Calculated properties

crystal  space group  case  theory  remark  result  experimental value
AgBi2SbS5  Cmc21  -  r2SCAN+rVV10  -  stiffness coefficient c11 94.6 GPa; stiffness coefficient c12 20.0 GPa; stiffness coefficient c13 31.5 GPa; stiffness coefficient c22 65.8 GPa; stiffness coefficient c23 24.7 GPa; stiffness coefficient c33 46.5 GPa  -
MnVAsO6  P-31c  -  r2SCAN+U  -  EFG tensor eigenvalue Vzz for Mn -0.30 ×10²¹ V/m²; asymmetry parameter of the electric field gradient at Mn 0.00; modulus of the manganese nuclear quadrupole coupling e²Qq/h 2.40 MHz; frequency of the uppermost Mn NQR line 0.720 MHz; EFG tensor eigenvalue Vzz for V 2.63 ×10²¹ V/m²; asymmetry parameter of the electric field gradient at V 0.00  -
CuScHfSe4  Imma  -  r2SCAN + SOC  The undoped crystal's own electrons and holes change the coefficient by 10 μV/K or more up to 10¹⁹ per cm³ at 300 K, up to 10²⁰ at 600 K and up to 10²⁰ at 900 K, and the second set's often at heavier doping and lower temperature too. Those values, of which some even have their sign reversed, hang on the gap, and on giving electrons and holes the same relaxation time. r2SCAN usually makes a gap too narrow. HSE06 gives these bands a gap of 0.47 eV  relaxation-time-normalized electrical conductivity of the undoped crystal parallel to the a axis at 300 K 0.67 ×10¹⁸ per Ω m s; relaxation-time-normalized electrical conductivity of the undoped crystal parallel to the a axis at 600 K 2.0 ×10¹⁸ per Ω m s; relaxation-time-normalized electrical conductivity of the undoped crystal parallel to the a axis at 900 K 4.0 ×10¹⁸ per Ω m s; undoped electrical conductivity over relaxation time along the b axis at 300 K 0.78 ×10¹⁸ per Ω m s; undoped electrical conductivity over relaxation time along the b axis at 600 K 2.2 ×10¹⁸ per Ω m s; undoped electrical conductivity over relaxation time along the b axis at 900 K 4.2 ×10¹⁸ per Ω m s  -
La2ScNi3Ge4  P-4m2  -  r2SCAN  -  calculated Eg 0.00 eV  -
triclinic WO3  -  -  DD-RSH-CAM with spin-orbit coupling  -  calculated DD-RSH-CAM minimum direct gap minus fundamental gap 0.00 eV  -
BaCu4Se4  I4/m  -  HSE06  -  calculated Eg 0.00 eV  -
MgSbAsO6  P-31c  -  r2SCAN  -  electronic dielectric constant 3.51; ε0 − ε∞ 6.49; RI 1.87; birefringence δ 0.203; below-bandgap Fresnel reflectance 0.093; electronic dipole polarizability 10.6 Å³ per formula unit  -
Sc2Rh4Ir2C  I4/mmm  -  r2SCAN  metallic, and in good metals electrons carry most of the heat  bulk/shear modulus ratio 2.03; compressional wave velocity 5.81 km s⁻¹; transverse speed of sound 3.17 km s⁻¹; average speed of sound 3.53 km s⁻¹; θD 437 K; minimum lattice contribution to the thermal conductivity 1.2 W/m-K  -
Ag2PbSiSe2Te2  C2  -  HSE06  -  calculated Eg 1.40 eV  -
SrCo3(PO4)3  Imma  -  r2SCAN+U  -  Sr-projected mean phonon frequency 122 1/cm; Co-projected mean phonon frequency 222 1/cm; P-projected mean phonon frequency 630 1/cm; O-projected mean phonon frequency 510 1/cm  -
Ti2Ru3As2  R3m  C_As, position 3a, x/a = 0, y/b = 0, z/c = 0.25  r2SCAN with HSE06 band edges  -  (0/−) CTL above the VBM 0.00 eV; (0/−) CTL below the CBM 0.89 eV  -
Cu3In2  P-3m1  -  r2SCAN  -  mean atomic volume 16.7 A^3/atom  -
Sc3GaO  P63/mmc  V_Ga^0, 30-atom cell, chemical potentials of the pure elements  HSE06  doubtful: it includes the strain energy of another functional's geometry  E_f 4.30 eV  -
ScIn2Ga2N5  R3m  -  HSE06  -  calculated maximum gap around the Fermi energy 1.621 eV; calculated gap between the highest occupied and lowest unoccupied levels 1.621 eV  -
V12ZnGa3  Pmmm  -  r2SCAN  -  ħω_p 2.80 eV; root-mean-square Fermi velocity 2.01 ×10⁵ m/s; resistivity–mean free path product (ρλ) 13.9 ×10⁻¹⁶ Ω m²; minimum plasma frequency 2.74 eV; maximum Drude plasma frequency 2.89 eV; figure of merit ρλ along the optimal transport axis 13.6 ×10⁻¹⁶ Ω m²  -
Ag2AlBS4(102) slab  I-4  2 S termination above Ag2AlBS and, on the other side, S termination above Ag2AlBS  r2SCAN  -  surface energy γ̄ (mean of top and bottom surfaces) 0.48 J/m²; filled surface-state level above Ev 0.49 eV; depth of empty surface states below the conduction band minimum 0.45 eV; average tensile surface stress (τ11 + τ22)/2 0.3 N/m  -
Zn2VO4  C2/m  -  r2SCAN+U  -  stiffness coefficient c44 57.5 GPa; stiffness coefficient c55 64.1 GPa; stiffness coefficient c66 45.8 GPa; stiffness coefficient c15 -58.5 GPa; stiffness coefficient c25 -64.0 GPa; stiffness coefficient c35 -93.2 GPa  -
TiCu4ZnIn2  P4/mmm  -  r2SCAN  -  modulus of the copper nuclear quadrupole coupling e²Qq/h 5.42 MHz; frequency of the uppermost Cu NQR line 2.71 MHz; EFG tensor eigenvalue Vzz for Zn 2.25 ×10²¹ V/m²; asymmetry parameter of the electric field gradient at Zn 0.00; modulus of the zinc nuclear quadrupole coupling e²Qq/h 6.63 MHz; frequency of the uppermost Zn NQR line 1.99 MHz  -
NiAs-type BaO  P63/mmc  -  r2SCAN+rVV10  -  net magnetic moment μ 0.00 μB per atom  -
Rb4Th2(P2Se6)3  P-1  I_Se, 2i site at (0.27, 0.03, 0.98)  HSE06  further charges may be stable  (+/−) CTL above the VBM 1.27 eV; (+/−) CTL below the CBM 1.07 eV  -
ScZr2In3(100) slab  Cmmm  13.2 Å thin film  r2SCAN  -  DOS near EF (about ±0.2 eV) 0.844 states/eV per atom  -
amorphous MgO-Al2O3-SiO2 (31.5 mol% SiO2 and 21.2 mol% Al2O3, balance MgO)  -  -  r2SCAN with HSE06's shift  a learned potential made the glass  calculated Tauc band gap 5.592 eV; index of refraction at 633 nm 1.620  -
monoclinic Ga2O3  -  Sn_Ga-O_i complex  PBE0  Sn_Ga–O_i(+1) is lower with its parts further apart  complex binding energy (energy released on pairing) for Sn_Ga^+ + O_i^0 ⇌ (Sn_Ga-O_i)^+ -0.09 eV  -
Cu2AuSi  Pnma  -  r2SCAN  -  mean atomic volume 14.1 A^3/atom  -
WMo2S6  -  freestanding sheet  GW (G0W0 from r2SCAN)  -  calculated Eg 2.64 eV  -
Mg2ZrS3O  Cm  -  vdW-DF-cx  -  calculated Eg^dir 2.175 eV  -
ZrMoN2  P-6m2  -  PET-OMAD-S (machine-learned potential)  -  arithmetic mean of the Voigt and Reuss shear moduli 119.5 GPa; Young's modulus E in the Hill approximation 313.3 GPa; elastic modulus C11 421.2 GPa; elastic modulus C12 195.1 GPa; elastic modulus C13 207.4 GPa; elastic modulus C33 429.4 GPa  -
Cr3(PO4)2  P21/c  neutral Cr vacancy, site 2a at 0 0 0, Cr-rich  r2SCAN+U  -  E_f 1.72 eV  -
Sr2Pd4GeBi3  P-4m2  -  r2SCAN  -  bandwidth of hyperbolic dispersion 0.00 eV; mean imaginary dielectric constant ε₂ due to interband transitions at wavelengths of 800 to 2500 nm 33  -
Rb2NaCrH6  Fm-3m  -  r2SCAN  -  net magnetic moment μ 0.00 μB per atom  -
SiS2  Pnnm  -  MS1  -  mean atomic volume 17.4 A^3/atom  SiS2 (I-42d): volume = 21.34 Å³/atom (diffraction)
TaNbW2Se8  P3m1  In_W (site 2 of 2), substituted fraction x = 1/8  rVV10  -  substitution energy E_sub 3.44 eV  -